DFT results

Measurements on FeSe2 (Pnnm) find a thermal conductivity of 7.96 W/(m K) (polycrystal, 99.7% dense, 300 K, less the electrons' part, laser flash).
Task: estimate the DFT (PBEsol) result for marcasite-type FeSe2 in Pnnm.
Answer: mean κ$_{lat}$ (T = 300 K) 29.92 W/(m·K) and directionally averaged lattice thermal conductivity at 300 K without isotope scattering 35.52 W/(m·K)

As measured, SiO2 (quartz, P3121) at ambient pressure has a thermal conductivity of 8.8 W/(m K) (soil mineral component) and a thermal conductivity of 0.104 W/(cm K) (single crystal, along c, 300 K, recommended values, high purity). As measured, SiO2 (α-quartz, P3121) at ambient pressure has a thermal conductivity of 7.5 W/(m K) (in the basal plane, 250 K).
Task: estimate the PET-OMAD-S (machine-learned potential) result for α-quartz SiO2 in P3121 (at 8 GPa).
Answer: mean κ$_{lat}$ (T = 300 K) 12.52 W/(m·K), 300 K lattice thermal conductivity (LTC) transverse to the c axis 8.651 W/(m·K), phonon thermal conductivity along the c-axis at 300 K 20.25 W/(m·K) and directionally averaged lattice thermal conductivity at 300 K without isotope scattering 12.56 W/(m·K)

Experimentally, GaP (F-43m) has a thermal conductivity of 110 W/(m K) (300 K).
Task: estimate the DFT (PBEsol) result for zinc blende GaP.
Answer: mean κ$_{lat}$ (T = 300 K) 102.8 W/(m·K) and directionally averaged lattice thermal conductivity at 300 K without isotope scattering 115.1 W/(m·K)